Simulation summary

Measurements on CsGeB3O7 (Pna21) find a = 9.542, b = 9.823, c = 7.009 Å (293 K, diffraction, on the paper's own axes). CsGeB3O7 in Pna21, orthorhombic was studied in HSEsol, where its lattice constant a equals 9.523 Å, its lattice constant b equals 9.817 Å and its lattice constant c equals 6.985 Å.